{"formula": "AlScAs2", "sg": "P3m1", "xc": "HSE06 hybrid DFT", "theoretical energy band gap [eV]": 2.26}
{"formula": "zinc-blende AlAs", "xc": "GGA-PBE", "theoretical energy band gap [eV]": 1.50, "measured": "band gap 2.17 eV (298 K)"}
{"formula": "VB3O6", "sg": "P21/m", "xc": "r2SCAN+U", "theoretical energy band gap [eV]": 1.60}
{"formula": "Zn2SeTe", "sg": "P-4m2", "case": "+3% uniaxial strain along [001], other dimensions held", "xc": "PBE0", "theoretical energy band gap [eV]": 2.26, "measured": "unstrained ZnSe0.5Te0.5 (alloy, F-43m): band gap 2.3 eV"}
{"formula": "PbLiBrF2", "sg": "P4mm", "xc": "HSE06 hybrid DFT", "theoretical energy band gap [eV]": 4.57}
{"formula": "AcBr3", "sg": "P63/mmc", "xc": "HSE06 hybrid DFT", "theoretical energy band gap [eV]": 3.86}
{"formula": "Cd3AsI3", "sg": "Cm", "xc": "r2SCAN+rVV10", "theoretical energy band gap [eV]": 1.27}
{"formula": "NiSrO2", "sg": "Cmcm", "case": "nonmagnetic calculation", "xc": "r2SCAN+U", "theoretical energy band gap [eV]": 1.07}
{"formula": "WSeTe", "sg": "P-3m1", "xc": "HSE06@PBE", "theoretical energy band gap [eV]": 0.95}
{"formula": "KCsF2", "sg": "P4/mmm", "xc": "PBE0@PBE", "theoretical energy band gap [eV]": 7.85}
{"formula": "CdCaO2", "sg": "I41/amd", "xc": "HSE06 hybrid DFT", "theoretical energy band gap [eV]": 2.52, "measured": "Cd0.5Ca0.5O (alloy, Fm-3m): optical gap 2.83 eV"}
{"formula": "Be26UTh", "sg": "F432", "xc": "r2SCAN meta-GGA", "theoretical energy band gap [eV]": 0.00}
{"formula": "IrV6Si", "sg": "Pm-3", "xc": "r2SCAN meta-GGA", "theoretical energy band gap [eV]": 0.00}
{"formula": "PbBi2MgTe5", "sg": "P3m1", "xc": "HSE06 hybrid DFT", "theoretical energy band gap [eV]": 1.33}
{"formula": "Be2SiO4", "sg": "P21/c", "xc": "r2SCAN meta-GGA", "theoretical energy band gap [eV]": 6.93, "measured": "Be2SiO4 (R-3): band gap 8.5 eV (single crystal, 300 K, estimate from VUV reflection and luminescence excitation spectra)"}
{"formula": "ZnMgO2", "sg": "P-6m2", "xc": "GLLB-SC", "theoretical energy band gap [eV]": 3.05, "measured": "Mg0.5Zn0.5O (alloy): band gap 4.5 eV (film, metastable solid solution)"}